Simulation summary

orthorhombic perovskite terbium orthoferrite by RPBE (remark: 4f moments left out) => spin magnetic moment of Fe 3.61 μB; vs experimental value: ordered moment 4.8 μB (for Fe, 97 K)
α-iron(III) oxide by revPBE => spin magnetic moment of Fe 3.40 μB; vs experimental value: ordered moment 4.9 μB (α, for Fe)
CuFeS₂ (copper iron sulfide) (I4̄2d) by r2SCAN => spin magnetic moment of Fe 3.37 μB; vs experimental value: ordered moment 3.85 μB (chalcopyrite, tetragonal, for Fe, powder neutron diffraction)
BaFeSi4O10 (P4/ncc) by r2SCANh => spin magnetic moment of Fe 3.46 μB